monoclinic Sc<sub>6</sub>GaSe<sub>3</sub>S<sub>2</sub> (C2/m) / r²SCAN / cell volume per atom 20 Å³/atom
hexagonal zirconium gallium germanide (Zr<sub>5</sub>GaGe<sub>3</sub>) (P6<sub>3</sub>/mcm) / r²SCAN / cell volume per atom 19 Å³/atom
tetragonal Zr-Au-Cd compound ZrAuCd<sub>2</sub> (P4/mmm) / r²SCAN / cell volume per atom 20 Å³/atom
triclinic Co-Ni-Pt-Cu compound Co<sub>2</sub>Ni<sub>3</sub>Pt<sub>5</sub>Cu<sub>6</sub> (P1), P1 ordered phase, 47% dissimilar pairs / SevenNet-0 (machine-learned potential) / cell volume per atom 13 Å³/atom
K2BaSnTe4 (I-42m) / HSE06 / cell volume per atom 38 Å³/atom
Y<sub>3.833</sub>In<sub>2.167</sub>WO<sub>12</sub> (R-3), disordered solid solution / r²SCAN / cell volume per atom 13 Å³/atom
tetragonal Mn-Pt-Cu compound MnPtCu<sub>2</sub> (I4/mmm) / r²SCAN / cell volume per atom 13 Å³/atom
HfSiO4 (F-43m), +1.2% uniaxial strain along [110] / MACE-MPA-0 (machine-learned potential) / cell volume per atom 23 Å³/atom; vs experimental value: unstrained HfSiO4 (I41/amd): volume 10.73 Å³/atom (diffraction)
monoclinic Sc<sub>6</sub>Si<sub>2</sub>Te<sub>3</sub>Se (C2/m) / r²SCAN / cell volume per atom 23 Å³/atom
cubic vanadium platinum nitride (V<sub>3</sub>PtN) (Pm-3m) / HSE06 / cell volume per atom 12 Å³/atom
tetragonal Mg-Fe-Pd compound Mg<sub>3</sub>FePd<sub>12</sub> (P4/mmm) / r²SCAN / cell volume per atom 15 Å³/atom
rhombohedral ZnInSbSe (R3m) / HSE06+D3 / cell volume per atom 28 Å³/atom
triclinic lithium manganese oxide (Li<sub>7</sub>Mn<sub>5</sub>O<sub>12</sub>) (P-1) / r2SCAN+U / cell volume per atom 9 Å³/atom
Hf8Sn (I4/mmm) / r²SCAN / cell volume per atom 22 Å³/atom
orthorhombic copper bismuth telluride (Cu<sub>3</sub>BiTe<sub>4</sub>) (Fmm2) / r²SCAN / cell volume per atom 29 Å³/atom
orthorhombic Ba-La-Pd compound BaLaPd<sub>2</sub> (Pmmn) / r²SCAN / cell volume per atom 28 Å³/atom
tetragonal V-Mo-Fe compound V<sub>5</sub>Mo<sub>4</sub>Fe (P4/mmm) / r²SCAN / cell volume per atom 14 Å³/atom
cubic barium yttrium tantalum sulfide (Ba<sub>2</sub>YTaS<sub>6</sub>) (Fm-3m) / r2SCAN+rVV10 / cell volume per atom 26 Å³/atom
Zn6N (P-31m) / PBEsol / cell volume per atom 14 Å³/atom
orthorhombic La-Ag-Al compound La<sub>3</sub>Ag<sub>9</sub>Al<sub>2</sub> (Immm) / r²SCAN / cell volume per atom 22 Å³/atom
monoclinic rubidium silver neodymium chloride (RbAgNdCl<sub>5</sub>) (C2/c) / r2SCAN+rVV10 / cell volume per atom 31 Å³/atom
GdCoSnH2 (P63/mmc) / r²SCAN / cell volume per atom 13 Å³/atom
tetragonal vanadium ruthenium silicide (V<sub>5</sub>RuSi<sub>2</sub>) (P-4m2) / BEEF-vdW / cell volume per atom 13 Å³/atom
Ba2Pd3O5 (Cmmm), at 10 GPa / MACE-MPA-0 (machine-learned potential) / cell volume per atom 15 Å³/atom
triclinic C<sub>18</sub>H<sub>28</sub>CuF<sub>2</sub>N<sub>4</sub>O<sub>6</sub> (P-1) / r2SCAN+rVV10 / cell volume per atom 9 Å³/atom
MgZrAg (P4/nmm) / r²SCAN / cell volume per atom 20 Å³/atom
HfNbTaTiC4 (P-1), -2.4% biaxial strain in the (100) plane / PBEsol / cell volume per atom 11 Å³/atom
hexagonal scandium aluminum silicide (ScAlSi) (P-62m) / r²SCAN / cell volume per atom 17 Å³/atom
cubic Pd-In compound PdIn<sub>2</sub> (Fm-3m) / LDA / cell volume per atom 21 Å³/atom
monoclinic silver iridium tungsten oxide (Ag<sub>2</sub>IrWO<sub>6</sub>) (P2<sub>1</sub>/m) / r²SCAN / cell volume per atom 16 Å³/atom
tetragonal Zr<sub>2</sub>MnIr<sub>2</sub>RhAl<sub>2</sub> (P-4m2) / HSE06 / cell volume per atom 15 Å³/atom
Y2Au3In (Fmmm) / r²SCAN / cell volume per atom 22 Å³/atom